Simulation summary

| formula | space group | case | functional | remark | result | experiment |
|---|---|---|---|---|---|---|
| Ca4EuO(BO3)3 | Cm | - | r2SCAN | - | effective mass of holes in the c direction 1.5 m_e | - |
| AuIn₃Zr₄ | No. 123 | - | r2SCAN+rVV10 | - | ρ 8.94 g/cm3; energy relative to competing phases 8 meV/atom; E_coh per atom 4.94 eV atom⁻¹; N(EF) 0.56 per eV per atom | - |
| Cd₃Mg₂Se₃Te₂ | No. 160 | (101̄0) in-plane biaxial strain of -4.5% | r2SCAN+D3(BJ) | - | theoretical Eg (direct) 0.624 eV | - |
| AgNaPRb | No. 11 | - | r2SCAN+rVV10 | - | theoretical electronic band gap 1.17 eV | - |
| HfMn2Ga4 | I4/mmm | - | r2SCAN+SOC | - | magnetocrystalline anisotropy K 1.56 MJ/m³; magnetic anisotropy energy (MAE) 0.52 meV per magnetic atom | - |
| FeO₁₃Te₆ | No. 2 | - | r2SCAN+U shifted to the HSE06 gap | - | theoretical energy difference ΔE (absorption onset minus band gap) 0.04 eV; photon energy at which the direct absorption coefficient reaches 10 μm⁻¹ 4.18 eV; direct optical absorption coefficient α at λ = 589 nm 0.00 per μm; theoretical maximum power conversion efficiency of a 0.5 μm thick solar cell from direct absorption 4.9 % | - |
| CsInNpBr6 | P312 | - | r2SCAN+rVV10 | - | formation energy relative to the convex hull 138 meV/atom; E_coh per atom 3.44 eV atom⁻¹; ρ 4.19 g/cm3; ΔHf (incl. SOC) -1.522 eV atom⁻¹ | - |
| MoTe₂ | No. 187 | - | rVV10 | - | volume 27.3 Å³ per atom | MoTe2 (P63/mmc): volume 24.96 Å³/atom (diffraction) |
| Br₂IK(101̄0) slab | No. 166 | 9.1 Å slab | HSE06 | - | surface formation energy 0.11 J m⁻² | - |
| LaYAg2 | P4/mmm | - | r2SCAN | - | ε″ (interband, 0.5 eV) 49; ε″ (interband, 0.75 eV) 35; ε″ (interband, 1 eV) 27; ε″ (interband, 1.25 eV) 19; ε″ (interband, 1.5 eV) 15; ε″ (interband, 2 eV) 9.6 | - |
| Rh₁₅SnTi₄ | No. 123 | - | r2SCAN | - | unscreened plasma frequency 4.41 eV; Fermi velocity vF (rms) 3.43 ×10⁵ m/s; bulk resistivity × electron mean free path 9.89 ×10⁻¹⁶ Ω m²; plasma frequency along the direction where it is lowest 3.48 eV; max. plasma freq. 4.80 eV; ρλ product along the best axis 8.27 ×10⁻¹⁶ Ω m² | - |
| Al₃Au₇Ca₂ | No. 10 | - | r2SCAN | - | electronic DOS at the Fermi energy 0.37 per eV per atom | - |
| Li2YbTa2O7 | I4/mmm | - | r2SCAN | - | formation energy relative to the convex hull 39 meV/atom; E_coh per atom 6.42 eV atom⁻¹; ρ 7.83 g/cm3; ΔHf (incl. SOC) -3.001 eV atom⁻¹ | - |
| N₂TaTi | No. 51 | - | MACE-MPA-0 (machine-learned potential) | - | lowest zone-centre optic mode frequency (negative when imaginary) 88.83 1/cm | - |
| rock-salt OSr | - | -1.6% [111] uniaxial strain | rev-vdW-DF2 | - | theoretical Eg (direct) 3.457 eV | unstrained OSr (NaCl structure, Fm-3m): smallest direct gap 5.79 eV (2 K, at X) |
| MgMnCm2O6 | P21/c | - | r2SCAN+U | - | magnitude of the Mn spin magnetic moment with spin-orbit coupling 2.60 μB; size of the spin moment μS per curium atom with spin-orbit interaction included 6.21 μB | - |
| AgAl₂CuSe₄ | No. 121 | - | PBEsol | - | lowest zone-centre optic mode frequency (negative when imaginary) 50.71 1/cm | - |
| Au₂BaSSe₃Sn | No. 1 | CB electrons | r2SCAN+SOC | The undoped crystal's own electrons and holes change the coefficient by 10 μV/K or more up to 10¹⁸ per cm³ at 900 K, and the second set's often at heavier doping and lower temperature too. Those values hang on the gap, and on giving electrons and holes the same relaxation time. r2SCAN usually makes a gap too narrow. HSE06 gives these bands a gap of 1.29 eV | max. power factor/τ (Seebeck magnitude ≥ 100 μV/K, T = 300 K) 5.0 ×10¹⁰ W/(m K² s) | - |
| Bi₄Mg₁₀Pt | No. 87 | - | r2SCAN+rVV10 | - | modulus of elasticity in shear 25.5 GPa; E 63.8 GPa; Poisson coefficient 0.25; ρ 5.33 g/cm3; bulk modulus 42.6 GPa; elastic anisotropy index Aᵁ 0.10 | - |
| antiperovskite La3AlN | Pm-3m | (100) surface | r2SCAN | on the La2N side of (100), with the saddle 0.11 eV below the gas | DFT-r2SCAN reaction barrier for NH₃ dissociation starting from the free molecule and clean surface 0.00 eV | - |
| PdPt₇ | No. 225 | - | PBEsol | - | lowest zone-centre optic mode frequency (negative when imaginary) 94.36 1/cm | - |
| Bi2Cu2O2TeSe | P4mm | - | r2SCAN | - | average Bader volume of Bi 19.5 Å3; average Bader volume of Cu 13.7 Å3; average Bader volume of O 12.6 Å3; average Bader volume of Te 30.7 Å3; average Bader volume of Se 25.2 Å3 | - |
| Sr3LaMn2W2O12 | P21 | - | r2SCAN+U | - | electric field gradient Vzz at La -9.05 ×10²¹ V/m²; electric field gradient asymmetry η at the lanthanum nucleus 0.71; unsigned quadrupole coupling constant (QCC) of La 45.1 MHz; highest La NQR frequency 9.14 MHz | - |
| C₃NTa₄ | No. 221 | - | r2SCAN | - | electric field gradient Vzz at C 0.13 ×10²¹ V/m²; electric field gradient asymmetry η at the carbon nucleus 0.00; electric field gradient Vzz at N 0.00 ×10²¹ V/m² | - |
| AsCaIr | No. 109 | - | r2SCAN | - | Ca 3d contribution to N(EF) in states per eV per Ca atom 0.21; Ir 5d contribution to N(EF) in states per eV per Ir atom 0.61; As 4s contribution to N(EF) in states per eV per As atom 0.021; As 4p contribution to N(EF) in states per eV per As atom 0.39 | - |
| NaRbS(001) slab | No. 129 | terminated by Rb over S | r2SCAN+rVV10 | - | surface formation energy 0.26 J m⁻² | - |
| monoclinic TaTe₂(201̄)/rhombohedral ScCl₃(0001) stack | - | - | r2SCAN+rVV10 | this method failed a lab check: work of separation | separation work 0.23 J m⁻² | - |
| BrCl₂RbSr(100) slab | No. 127 | 11.4 Å slab | SCAN | - | surface EA 1.93 eV | - |
| AsC₂Hf₃ | No. 194 | - | r2SCAN | - | free-carrier plasma energy without interband screening 4.40 eV; lowest bare plasma energy over all polarisations 2.09 eV; energy of the lowest plasmon mode 20.70 eV; solar-weighted absorptance of an optically thick sample 49 %; T_vis of a 10 nm film 21 %; spectral width of the hyperbolic regime 0.57 eV | - |
| glassy Ti₃₃.₃₃O₆₆.₆₇ | - | point defect Oᵢ, mean across sites | r2SCAN | the same calculation in HSE06 failed its lab check; a learned potential made the glass | ε(+/0) − Ev 0.93 eV; ε(0/-) − Ev 1.77 eV; ε(-/2-) − Ev 1.03 eV; ε(0/2-) − Ev 1.40 eV | - |
| Co4CN | Fdd2 | - | r2SCAN | doubtful | ΔHf 0.17 eV atom⁻¹ | - |
| F₅Fe₆O₇ | No. 5 | - | r2SCAN+U | - | average Bader volume of Fe 7.6 Å3; average Bader volume of O 12.8 Å3; average Bader volume of F 12.2 Å3 | - |